- Fe3Li5Si2O10 (P-1): r2SCAN+U largest atom-resolved magnetic moment 3.93 μB, saturation magnetisation μ_0M_s 0.00 T, energetic preference for ferromagnetism over the lowest-lying alternative ordering -80.2 meV per magnetic atom
- FeRbO2 (R-3c): r2SCAN+U largest atom-resolved magnetic moment 3.66 μB, saturation magnetisation μ_0M_s 0.00 T, energetic preference for ferromagnetism over the lowest-lying alternative ordering -343 meV per magnetic atom; vs measured: FeRbO2 (Pbca): ordered moment = 3.925 μB (for Fe, neutron powder diffraction)
- Zn3Ru (I4/mmm): r2SCAN meta-GGA largest atom-resolved magnetic moment 0.50 μB, saturation magnetisation μ_0M_s 0.10 T, magnitude of the spin polarisation P at the Fermi energy 3 %, energetic preference for ferromagnetism over the lowest-lying alternative ordering 12 meV per magnetic atom
- ordered CoI0.75Br2.25 (P1): r2SCAN+rVV10 (remark: the magnetic order is undecided) largest atom-resolved magnetic moment 2.58 μB, saturation magnetisation μ_0M_s 0.30 T, energetic preference for ferromagnetism over the lowest-lying alternative ordering -1 meV per magnetic atom
- Ni5Ba2O10Br2 (P-1): r2SCAN+rVV10 (remark: the magnetic order is undecided) largest atom-resolved magnetic moment 0.81 μB, saturation magnetisation μ_0M_s 0.00 T, energetic preference for ferromagnetism over the lowest-lying alternative ordering 0.0 meV per magnetic atom
- MoLi3Br6 (P-62m): r2SCAN meta-GGA largest atom-resolved magnetic moment 1.89 μB, saturation magnetisation μ_0M_s 0.00 T, energetic preference for ferromagnetism over the lowest-lying alternative ordering -522 meV per magnetic atom
- KAgCO3F (Ima2): r2SCAN meta-GGA largest atom-resolved magnetic moment 0.29 μB, saturation magnetisation μ_0M_s 0.00 T, energetic preference for ferromagnetism over the lowest-lying alternative ordering -20 meV per magnetic atom
- Ni11Mg (P4/mmm): r2SCAN meta-GGA largest atom-resolved magnetic moment 0.84 μB, saturation magnetisation μ_0M_s 0.65 T, magnitude of the spin polarisation P at the Fermi energy 67 %, energetic preference for ferromagnetism over the lowest-lying alternative ordering 40 meV per magnetic atom
- CoBrCl (Pmm2): r2SCAN+rVV10 largest atom-resolved magnetic moment 2.43 μB, saturation magnetisation μ_0M_s 0.00 T, energetic preference for ferromagnetism over the lowest-lying alternative ordering -47 meV per magnetic atom
- U2Lu7N10 (R-3m): r2SCAN meta-GGA (remark: the magnetic order is undecided) largest atom-resolved magnetic moment 0.96 μB, saturation magnetisation μ_0M_s 0.11 T, magnitude of the spin polarisation P at the Fermi energy 63 %, energetic preference for ferromagnetism over the lowest-lying alternative ordering 1 meV per magnetic atom
- K2OsTaO6 (Fm-3m): r2SCAN meta-GGA largest atom-resolved magnetic moment 1.16 μB, saturation magnetisation μ_0M_s 0.00 T, energetic preference for ferromagnetism over the lowest-lying alternative ordering -203 meV per magnetic atom
- B1 CrN: r2SCAN meta-GGA largest atom-resolved magnetic moment 2.33 μB, saturation magnetisation μ_0M_s 0.00 T, energetic preference for ferromagnetism over the lowest-lying alternative ordering -249 meV per magnetic atom; vs measured: ordered moment = 2.4 μB (for Cr, in the orthorhombic phase below the Néel point, by neutron diffraction)
- GdPaO4 (P4/mmm): DFT (PBE) largest atom-resolved magnetic moment 6.82 μB, saturation magnetisation μ_0M_s 0.00 T, energetic preference for ferromagnetism over the lowest-lying alternative ordering -2 meV per magnetic atom
- VTi2NaO6 (Cmcm): r2SCAN+rVV10 largest atom-resolved magnetic moment 1.39 μB, saturation magnetisation μ_0M_s 0.00 T, energetic preference for ferromagnetism over the lowest-lying alternative ordering -25 meV per magnetic atom
- OsLi3O4 (P2/c): r2SCAN meta-GGA largest atom-resolved magnetic moment 1.29 μB, saturation magnetisation μ_0M_s 0.48 T
- CuEuSb (P6_3/mmc): r2SCAN+rVV10 largest atom-resolved magnetic moment 6.86 μB, saturation magnetisation μ_0M_s 1.13 T, magnitude of the spin polarisation P at the Fermi energy 96 %, energetic preference for ferromagnetism over the lowest-lying alternative ordering 20 meV per magnetic atom; vs measured: saturation moment per atom = 2.167 μB (hexagonal ABC-type layered, single crystal, 2 K, magnetisation)